Calculated properties

According to r2SCAN with spin-orbit coupling, KPbOF (space group #129) has a spin splitting at the valence edge in r2SCAN of 0.000 meV, a Rashba coefficient of the valence edge in r2SCAN of 0.00 eV Å, a spin splitting at the conduction edge in r2SCAN of 0.000 meV, a Rashba coefficient of the conduction edge in r2SCAN of 0.00 eV Å and a valley splitting of the valence edge in r2SCAN of 0.000 meV. At the GGA-PBE level, SiB₃N₄ (space group #164) shows a calculated band gap of 3.12 eV. According to r2SCAN+U, Li₃Ni₄NbO₈ (space group #12) has a density of 5.33 g/cm³ and an energy above competing phases of 58 meV/atom. At the r²SCAN level, CsAuHg (space group #194) shows a density of 8.23 g/cm³, a cohesive energy of 1.84 eV/atom and a states at Fermi level of 0.242 per eV per atom. When KAgSe (PbFCl type, P4/nmm) is measured, the density is 4.84 g/cm³ (X-ray density, X-ray diffraction). At the GGA-PBE level, KAgSe (space group #141) shows a density of 3.04 g/cm³, an energy above competing phases of 18 meV/atom and a cohesive energy of 2.69 eV/atom. According to r2SCAN+U, MnCr₅O₁₆ (space group #14) (remark: the magnetic order is undecided) has a largest atomic moment of 2.54 μB, a magnetisation of 0.04 T and a lead of parallel spins over the best other order of -5 meV per magnetic atom. According to r²SCAN, Sc₄RuCd₅ (space group #83) has a Fermi velocity of 4.26 10⁵ m/s. At the r²SCAN level, Ge₅P₄ (space group #12) shows a calculated band gap of 1.21 eV. At the GGA-PBE level, the (001) surface of BaSi (space group Pnma) shows a work function of 2.54 eV. As measured, SiC (R3m) has a volume of 10.33 Å³/atom (diffraction). At the GFN1-xTB (tight binding) level, SiC (space group Cmmm) shows a volume of 15.3 Å³/atom. When LaPb3 (Pm-3m) is measured, the volume is 29.52 Å³/atom (diffraction). According to r²SCAN, LaPb₃ (space group #221) has a volume of 30.3 Å³/atom. According to r²SCAN, BaIBr (space group #129) has a volume of 39.0 Å³/atom. According to GGA-PBEsol, GaAl2P2As (space group P3m1) has an electron effective mass of 0.33 m_e. At the r²SCAN level, La2Ge2Br (space group I41/amd) shows a magnetic moment of 0.00 μB/atom. According to GGA-PBEsol, the (001) surface of Co2NiCu2 (space group Immm) (6.2 Å film) has a work function of 4.36 eV. At the r²SCAN level, LuNiSi3 (space group Cmmm) shows a formation energy of -0.67 eV/atom.